DFT results

When dihafnium sulfide (P6₃/mmc, hexagonal) (+1.2% biaxial strain parallel to (101̄0)) is calculated with r2SCAN, the c-axis lattice parameter is 11.88 angstrom, the calculated density is 10.96 g/cm^3, the avg. NN distance rNN is 2.637 angstrom, the minimum first-shell coordination distance d_min of Hf is 2.637 angstrom, the distance from Hf to its farthest first-shell neighbor is 2.649 angstrom and the lattice strain perpendicular to the (101̄0) planes is -0.998 %. In the lab, unstrained Hf2S (P63/mmc) shows a = 3.37, c = 11.79 Å (X-ray diffraction) and a density of 11 g/cm³ (x-ray).